Computed values

Compound, Space group, System, Functional, Volume [Å³ per atom], observed
hexagonal tantalum diboride, -, P = 9 GPa, PBE, 9.0, TaB2 (P6/mmm) at ambient pressure: volume 8.93 Å³/atom (diffraction)
orthorhombic YCa3GeSi5, "Amm2, #38", -, r2SCAN, 21.3, -
tetragonal InPd5Br, "P4/mmm, #123", -, PBEsol, 17.2, -
CaAuF7, P-1, -, PBE, 14.4, -
half-Heusler titanium nickel tin, -, -, PW91, 17.5, volume 17.47 Å³/atom (diffraction)
beta-gallium(II) selenide, -, -, r2SCAN+rVV10, 24.6, volume 24.24 Å³/atom (diffraction)
hexagonal SnPdLa, "P63mc, #186", -, r2SCAN, 25.8, -
TlAgHfTe3, P21/m, -, PBEsol, 28.6, -
cubic Al2PtLi, "Fm-3m, #225", -, PET-OMAD-S (machine-learned potential), 13.8, volume 13.44 Å³/atom (diffraction)
CdIn2P3H3Se, Cmc21, -, r2SCAN, 21.8, -
tetragonal mercury thiogallate, "I-4, #82", -, HSE06+D3, 21.8, volume 22.21 Å³/atom (diffraction)
cubic Ir4MgY, "F-43m, #216", -, r2SCAN, 17.1, -